DFT results

DFT-PBEsol predicts that Ge2H6NaRb (Pm) (remark: without LO-TO splitting) has a maximum zone-center phonon frequency (no LO-TO splitting) of 1750 cm-1.
PET-OMAD-S+D3(BJ) (machine-learned potential) predicts that NiAs-type BaO (P6_3/mmc) (biaxial ε∥ = +1%, (10-10) plane) (remark: without LO-TO splitting) has a maximum zone-center phonon frequency (no LO-TO splitting) of 424 cm-1. Experimentally, unstrained BaO (Fm-3m) has a highest zone-centre phonon of 146 cm⁻¹ (infrared TO mode).